Calculated properties

Experiment gives LuGa3 (Pm-3m) a Sommerfeld coefficient of 8.52 mJ/(mol K²) (below 8 K, from the heat capacity, on a single crystal). r2SCAN predicts that LuGa3 [Pm-3m] has an energy above hull of 0.0 meV/atom, a cohesive energy of 3.71 eV/atom, a states at Fermi level of 0.41 per eV per atom, an unenhanced Sommerfeld coefficient of 3.88 mJ/(mol K²) and a density of 8.84 g/cm³. r2SCAN gives Ta4AlB10 [P6/mmm] an energy above hull of 93 meV/atom, a cohesive energy of 7.04 eV/atom, a states at Fermi level of 0.22 per eV per atom, an unenhanced Sommerfeld coefficient of 8.0 mJ/(mol K²), a density of 10.53 g/cm³ and a formation energy with spin-orbit coupling of -0.549 eV/atom. PBEsol+DMFT predicts that Ta2V2AlSn [C2/m] has an electronic heat capacity coefficient γ of 12.288 mJ/(mol K²). PBEsol+DMFT predicts that HfMoSi2C4 [P3m1] (+2% (0001) biaxial strain) has an electronic heat capacity coefficient γ of 7.600 mJ/(mol K²). r2SCAN gives B2 ErCd an energy above hull of 0.0 meV/atom, a states at Fermi level of 0.74 per eV per atom, an unenhanced Sommerfeld coefficient of 3.48 mJ/(mol K²) and a density of 9.28 g/cm³. PBEsol+DMFT predicts that Mg2Co3Ga [R-3m] has an electronic heat capacity coefficient γ of 96.30 mJ/(mol K²). r2SCAN+rVV10 predicts that MnIn2SbSe6 [C2/c] has an energy above hull of 89 meV/atom, a cohesive energy of 3.30 eV/atom, a states at Fermi level of 0.30 per eV per atom, an unenhanced Sommerfeld coefficient of 7.0 mJ/(mol K²), a density of 5.49 g/cm³ and a formation energy with spin-orbit coupling of -0.522 eV/atom. PBEsol+DMFT gives Ta4W2Mo3 [P-3m1] an electronic heat capacity coefficient γ of 11.178 mJ/(mol K²). PET-OMAD-S (machine-learned potential) gives AgPt3 [Pmmm] a lowest optical phonon at the zone centre (negative if imaginary) of 79.44 cm⁻¹, a mean linear thermal expansion coefficient at 300 K of 9.734 10⁻⁶/K, a mean Grüneisen parameter at 300 K of 2.396, a heat capacity at constant pressure at 300 K of 98.64 J/(mol K) and an entropy at 298.15 K of 160.68 J/(mol K). PBEsol+DMFT predicts that CoAg [P2_1/m] has an electronic heat capacity coefficient γ of 60.54 mJ/(mol K²). r2SCAN predicts that GaCr4Se8 [F-43m] has a vibrational entropy (50 K) of 48 J/(mol K), a vibrational entropy (100 K) of 151 J/(mol K), a vibrational entropy (200 K) of 324 J/(mol K), a vibrational entropy (298 K) of 442 J/(mol K), a vibrational entropy (600 K) of 660 J/(mol K) and a vibrational entropy (1000 K) of 826 J/(mol K). Experimentally, Pd4S (P-421c) has a standard entropy of 180 J/(mol K) (298 K). r2SCAN predicts that Pd4S [P-42_1c] has a vibrational entropy (50 K) of 22.5 J/(mol K), a vibrational entropy (100 K) of 68.5 J/(mol K), a vibrational entropy (200 K) of 138.5 J/(mol K), a vibrational entropy (298 K) of 184.5 J/(mol K), a vibrational entropy (600 K) of 269.5 J/(mol K) and a vibrational entropy (1000 K) of 332.5 J/(mol K). r2SCAN gives ZrTaCo [Fmmm] an energy above hull of 72 meV/atom, a cohesive energy of 6.27 eV/atom, a states at Fermi level of 0.81 per eV per atom, an unenhanced Sommerfeld coefficient of 5.73 mJ/(mol K²), a density of 11.08 g/cm³ and a formation energy with spin-orbit coupling of -0.151 eV/atom. r2SCAN, harmonic, at constant volume predicts that Li7O2BrCl2 [I4/mmm] has a harmonic heat capacity at 298 K by r2SCAN of 250 J/(mol K). r2SCAN+rVV10 predicts that LiAc6Si2S14 [P3] has an energy above hull of 50 meV/atom, a cohesive energy of 5.37 eV/atom, a states at Fermi level of 0.47 per eV per atom, an unenhanced Sommerfeld coefficient of 25.8 mJ/(mol K²), a density of 5.41 g/cm³ and a formation energy with spin-orbit coupling of -2.008 eV/atom. r2SCAN predicts that Mg14CdZnO16 [Pmmm] has an isochoric heat capacity (50 K) of 29 J/(mol K), an isochoric heat capacity (100 K) of 163 J/(mol K), an isochoric heat capacity (200 K) of 458 J/(mol K), an isochoric heat capacity (298 K) of 608 J/(mol K), an isochoric heat capacity (600 K) of 742 J/(mol K) and an isochoric heat capacity (1000 K) of 778 J/(mol K).